paralaurionite (PbOHCl), C substituting for O; r2SCAN+rVV10 with HSE06 band edges; unpaired-electron count n_unp at a net charge of +4 0.00; unpaired-electron count n_unp at a net charge of +3 1; unpaired-electron count n_unp at a net charge of +2 0.00; unpaired-electron count n_unp at a net charge of +1 1; unpaired-electron count n_unp at a net charge of 0 0.00; unpaired-electron count n_unp at a net charge of -1 1
intermetallic V4Rh5Pt4 (I4/m); r2SCAN meta-GGA; computed energy band gap 0.00 eV
In2CdSiO6 (R3), R3 ordering, 62% unlike pairs; DFT (PBEsol); enthalpy of formation -1.81 eV atom⁻¹
Sc4NiGe3 (scandium nickel germanide) (Pmm2); r2SCAN meta-GGA; plasma frequency 2.85 eV; root-mean-square Fermi velocity 2.84 ×10⁵ m/s; figure of merit ρ0λ 19.8 ×10⁻¹⁶ Ω m²; ωp,min 1.84 eV; ħω_p (max) 3.58 eV; ρ0λ along the best axis 14.6 ×10⁻¹⁶ Ω m²
HfSiO4 (I41/amd), (100) surface; DD-RSH-CAM, as a correction to r2SCAN; surface DD-RSH-CAM ionization potential 10.18 eV; surface electron affinity χ calculated with DD-RSH-CAM 1.23 eV
intermetallic ScAu2Zn2Ga (P-3m1); r2SCAN meta-GGA; bulk modulus B0 104 GPa
CaY4As4Te (I4/m); r2SCAN meta-GGA; bulk modulus B0 70 GPa
intermetallic BaMgPdAu (R3m); r2SCAN meta-GGA; Mg quadrupolar coupling constant CQ (absolute value) 12.6 MHz; highest nuclear quadrupole resonance frequency of magnesium 3.77 MHz; EFG Vzz (Pd) 4.67 ×10²¹ V/m²; EFG asymmetry parameter η at the Pd site 0.00; Pd quadrupolar coupling constant CQ (absolute value) 74.5 MHz; highest nuclear quadrupole resonance frequency of palladium 22.4 MHz
InPaO4 (P2/c); r2SCANh; computed energy band gap 4.30 eV
ScAgP2Se6 (P-31c), p-type transport; r2SCAN with spin–orbit coupling; peak thermoelectric power factor per relaxation time at 300 K 16 ×10¹⁰ W/(m K² s); peak thermoelectric power factor per relaxation time at 600 K 21 ×10¹⁰ W/(m K² s); peak thermoelectric power factor per relaxation time at 900 K 26 ×10¹⁰ W/(m K² s)
Mg4ZnCd3S8 (magnesium zinc cadmium sulfide) (P1); PET-OMat-S (machine-learned potential); volume 23.8 Å3/atom
orthorhombic NaClO4; r2SCAN meta-GGA; theoretical density 2.57 g/cm3; signed distance to the hull of all other phases (positive above) 66 meV atom⁻¹; cohesive energy per atom 2.94 eV atom⁻¹ [experimental value: density 2.52 g/cm³ (298 K), cohesive energy 2.818 eV per atom]
SnSbF5 (Cc); r2SCAN meta-GGA; energy above the ground-state hull 33 meV atom⁻¹; cohesive energy per atom 3.88 eV atom⁻¹; theoretical density 4.68 g/cm3; ΔHf (incl. SOC) -2.409 eV atom⁻¹
Mg3RhAu2 (P4/mmm); r2SCAN meta-GGA; unscreened free-carrier plasma energy ħω_p 6.59 eV; minimum unscreened ħω_p over polarizations 6.25 eV; ħω of the lowest plasmon 7.31 eV; negative of the ratio of the real to the imaginary part of the permittivity at 633 nm 1.5; solar absorptance of an opaque sample 23 %; visible light transmission (VLT) through a 10 nm film 31 %
intermetallic CaYCuAl (F-43m); HSE06 hybrid DFT; lowest ω_opt(Γ) (< 0 if imaginary) 69.26 cm^-1
Sr3Cu3Zn (Cmcm); r2SCAN meta-GGA; enthalpy of formation -0.07 eV atom⁻¹
TlAgS (thallium silver sulfide) (Pnma); r2SCAN meta-GGA; conduction-band effective mass 0.37 mₑ
intermetallic Mg5Au (Cmmm); r2SCAN meta-GGA; volume-specific absorption cross-section σ_abs/V of a small sphere in H₂O (400–700 nm) 6.9 μm²/μm³; volume-specific absorption cross-section σ_abs/V of a small sphere in H₂O (700–1350 nm) 2.4 μm²/μm³
LuTaO4 (lutetium tantalum oxide) (Cmc2_1); DFT (PBEsol); εs 25.7 [experimental value: LuTaO4 (M'-type fergusonite, P2/a, P2/c): static permittivity 16.2 (ceramic, 300 K, infrared reflectivity fit)]
AuSO4 (C2/c); r2SCAN meta-GGA; EFG Vzz (S) -0.61 ×10²¹ V/m²; S quadrupolar coupling constant CQ (absolute value) 1.03 MHz; highest nuclear quadrupole resonance frequency of sulfur 0.517 MHz
As2Te3(201)/Ba2ZnN2(110) interface; r2SCAN+rVV10 with HSE06 band edges; valence-band edge of the film above that of the substrate -0.27 eV; conduction-band edge of the film above that of the substrate -0.79 eV
ScPdP (P31m), Pt substituting for Pd, 1 in 9; HISS (remark: doubtful: the average over energy may be far from the value at the Fermi level itself, and can even change the other way); average DOS within approximately ±0.4 eV of the Fermi level 0.099 states/eV per atom
Sn2Ni7GeAs2 (I4/mmm), 119Sn Mössbauer spectrum; r2SCAN meta-GGA; Sn IS vs. CaSnO3 or SnO2 2.10 mm/s; Sn Mössbauer ΔEQ -0.56 mm/s; EFG Vzz (Sn) 6.76 ×10²¹ V/m²; EFG asymmetry parameter η at the Sn site 0.00
La3Ni2O6 (lanthanum nickel oxide) (I4/mmm); PBEsol+DMFT; largest long-lived d-shell local moment in the paramagnetic state 1.415 Bohr magnetons; max. d-shell μ_inst 1.618 Bohr magnetons